Pt2AuCu5 (space group I4/mmm), Pd substituting for Cu (PdCu) (next to 8 Cu and 4 Pt), 1 in 20 | r2SCAN meta-GGA | ΔE_sub -0.11 eV
RuAl3 (space group P42/mnm) | r2SCAN meta-GGA | mean net atomic charge of Ru from Bader analysis -4.91 e | mean net atomic charge of Al from Bader analysis 1.64 e
Ru3CuAl4 (space group Pmmm) | OFR2 | formation energy from the elements -0.62 eV/atom
Sc2GaAl2 (space group P4/mbm) | r2SCAN meta-GGA | interband imaginary permittivity ε″ at 0.5 eV 39 | interband imaginary permittivity ε″ at 0.75 eV 42 | interband imaginary permittivity ε″ at 1 eV 39 | interband imaginary permittivity ε″ at 1.25 eV 35 | interband imaginary permittivity ε″ at 1.5 eV 21 | interband imaginary permittivity ε″ at 2 eV 23
Ba4Hf2TaO10 (space group I4/mmm) | r2SCAN meta-GGA (remark: the magnetic order is undecided) | magnitude of the spin polarization at the Fermi level 10 % | min(E_non-FM) − EFM -1 meV per magnetic atom
CsLa2AgSe4 (space group Cmcm) | DD-r2SCANH with spin-orbit coupling | calculated band gap 2.50 eV
Pm(0001)/tin disulfide (0001) | r2SCAN+rVV10 (remark: this method failed a lab check: work of separation) | work per unit area to separate the interface into two free surfaces 3.45 J/m2
double perovskite NaLa2OsO6, (11-3)-oriented surface, O-terminated, with 2 O beneath, from the bulk band edges | HSE06 hybrid DFT | surface ionisation energy 5.55 eV
zinc(II) bromide (ZnBr2) (space group I41/acd), Li substituting for Zn (LiZn), in the growth that favours it most | r2SCAN+rVV10 with HSE06 band edges (remark: further charges may be stable) | defect formation energy of the 0 charge state for EF at the valence band edge 2.25 eV | defect formation energy of the -1 charge state for EF at the valence band edge 3.07 eV
InV2O5 (space group Cmcm) | r2SCAN meta-GGA | bulk modulus K 176 GPa
CaPb3Te4 (space group R-3m), temperature: 600, bands: hse06, carriers: holes, doping: 19 | derived from AMSET without the carriers' screening of phonons (r2SCAN's bands fitted to HSE06's, with spin-orbit coupling), and from the phonons' Boltzmann equation (r2SCAN+rVV10) | maximum p-type thermoelectric figure of merit at 600 K (κL scaled from 300 K) 0.248
Ag6SiO4(SO4) (space group I41/amd) | r2SCAN meta-GGA | atomic volume 13.6 Å³/atom; vs observed: volume = 13.75 Å³/atom (diffraction)
Mg4B6O13 (space group I-43m) | HSE06 hybrid DFT | calculated smallest direct gap 6.97 eV
HgNpO2(TeO3)2 (space group C2/m) | r2SCAN+rVV10 | E(VB) − E(VB−1) in the spin channel of the valence-band maximum 0.60 eV
MnFeZn4 (space group P4/mmm) | r2SCAN meta-GGA (remark: doubtful) | atomic volume 13.6 Å³/atom
zincite (zinc monoxide) | DFT (PBEsol) | Voigt–Reuss–Hill shear modulus 40.40 GPa | polycrystalline Young's modulus (Hill) 110.9 GPa | elastic tensor component C11 202.1 GPa | elastic tensor component C12 123.6 GPa | elastic tensor component C13 109.2 GPa | elastic tensor component C33 215.8 GPa; vs observed: shear modulus = 45.6 GPa (ceramic, pore-free), Young's modulus = 123.5 GPa (ceramic, pore-free), C11 = 209 GPa (single crystal), C12 = 121.1 GPa (single crystal), C13 = 106 GPa (wurtzite, single crystal), C33 = 210.9 GPa (single crystal)
Li3IrH6 (space group Pnma) | r2SCAN meta-GGA | formation energy from the elements -0.53 eV/atom
Bi2OF4 (space group R-3m) | HSE06+D3 | calculated band gap 5.29 eV
TaPd4Au3 (space group C2/m) | r2SCAN meta-GGA | interband imaginary permittivity ε″ at 0.5 eV 64 | interband imaginary permittivity ε″ at 0.75 eV 47 | interband imaginary permittivity ε″ at 1 eV 37 | interband imaginary permittivity ε″ at 1.25 eV 30 | interband imaginary permittivity ε″ at 1.5 eV 28 | interband imaginary permittivity ε″ at 2 eV 28
Al2O3 (space group Pbcn), Si on Al's site, in the growth that favours it most | r2SCAN with HSE06 band edges | formation energy (EF = Eg/2) 1.22 eV
Sr5Sn2P6 (space group Pbam), electrons | r2SCAN with spin–orbit coupling (remark: The undoped crystal's own electrons and holes change the coefficient by 10 μV/K or more up to 10¹⁸ per cm³ at 900 K, and the second set's often at heavier doping and lower temperature too. Those values hang on the gap, and on giving electrons and holes the same relaxation time. r2SCAN usually makes a gap too narrow. HSE06 gives these bands a gap of 1.02 eV) | peak τ-scaled power factor σS²/τ at room temperature 4.5 ×10¹⁰ W/(m K² s) | peak τ-scaled power factor σS²/τ at 600 K 14 ×10¹⁰ W/(m K² s) | peak τ-scaled power factor σS²/τ at 900 K 25 ×10¹⁰ W/(m K² s)
SrMgIrGe2 (space group I-4m2), Mössbauer hyperfine parameters of 193Ir | r2SCAN meta-GGA | iridium isomer shift referenced to metallic iridium -0.31 mm/s
LiCa2Rh3 (space group R-3m) | r2SCAN meta-GGA | 3d-projected local density of states at the Fermi level per eV per calcium atom 0.11 | 4d-projected local density of states at the Fermi level per eV per rhodium atom 1.01
BiGaO3 (space group Pcca) | a thermal average over PBEsol's bands (fitted to HSE06's) | m*_cond (electrons, HSE06 bands) 0.369 m0